First-principles data

NpF3 [P63/mmc] by AM05+U (remark: doubtful) -> theoretical bandgap energy 0.0 eV
Cu₂FeOCl₂ [Cmc2₁, #36] by HSE06 -> theoretical bandgap energy 2.5 eV
TlGeAsO6 [P312] by r2SCAN+rVV10 -> theoretical bandgap energy 1.4 eV
Zr11Al7 [P-31m] by PBEsol -> theoretical bandgap energy 0.0 eV
MgLa₂ [Cmcm, #63], +1% biaxial strain in the (001) plane by PBEsol -> theoretical bandgap energy 0.0 eV
Mg₂V₂O₇ (magnesium pyrovanadate) [P1̄, #2], +0.8% uniaxial strain along [100] by HISS -> theoretical bandgap energy 5.0 eV
PbCdIn2Cl6 [P4mm] by HSE06 -> theoretical bandgap energy 3.7 eV
Pb₇S₅Se₂ [C2/m, #12], +1.5% biaxial strain in the (001) plane by HSE03+SOC (remark: doubtful: the gap is so narrow that the bands may be crossed or inverted) -> theoretical bandgap energy 0.1 eV
KGaGeO₄ [I4̄, #82], -3% uniaxial strain along [110] by HSE06 -> theoretical bandgap energy 3.8 eV
CoS₂ (cobalt disulfide) [Pnma, #62] by HSE06 -> theoretical bandgap energy 0.8 eV; vs lab value: CoS2 (Pa-3): band gap = 0 eV (a metal, no gap)
BaMg₂P₂O₈ [P3̄, #147], -2% biaxial strain in the (0001) plane by HSE06 -> theoretical bandgap energy 6.8 eV
Tl₂Ca₂USe₆ [C2/m, #12] by HSE06 -> theoretical bandgap energy 1.9 eV
Lu(BH₄)₃ [Fm3̄c, #226] by HSE06 -> theoretical bandgap energy 6.0 eV
Zn₅Se₂Te₃ [R3m, #160] by HSE12s+SOC -> theoretical bandgap energy 1.3 eV
MnIn₂F₆ [P1̄, #2] by r2SCAN+U -> theoretical bandgap energy 2.7 eV
Zr2S3Te [Pm] by r2SCAN+D3(BJ) (remark: doubtful: the gap is so narrow that the bands may be crossed or inverted) -> theoretical bandgap energy 0.1 eV
K2TeSe3 [Cc] by r2SCAN (remark: doubtful: it relaxed to a cell whose proportions differ from the given one's by over 8%) -> theoretical bandgap energy 2.3 eV
Cd₂Mg₂SeTe₃ [P3m1, #156], +4.5% shear strain between [1-100] and [11-20] by HISS+SOC -> theoretical bandgap energy 2.0 eV
Cd₃(TeO₃)₂Cl₂ [C2/m, #12] by HSE06 -> theoretical bandgap energy 4.0 eV
LaNiAu [P2₁/c, #14] by r2SCAN -> theoretical bandgap energy 0.0 eV
NiTeMoO₆ [P2₁2₁2, #18] by r2SCAN+rVV10 (remark: not the ground state) -> theoretical bandgap energy 2.4 eV
CsRb₂KH₄ [P4/mmm, #123] by DD-RSH-CAM -> theoretical bandgap energy 4.9 eV
BaFeF₅ [P2₁/c, #14] by HSE06 -> theoretical bandgap energy 5.1 eV
1T-SiTe2 [P-3m1], +1.2% uniaxial strain along [1-100] by HSE06+D3(BJ) -> theoretical bandgap energy 0.0 eV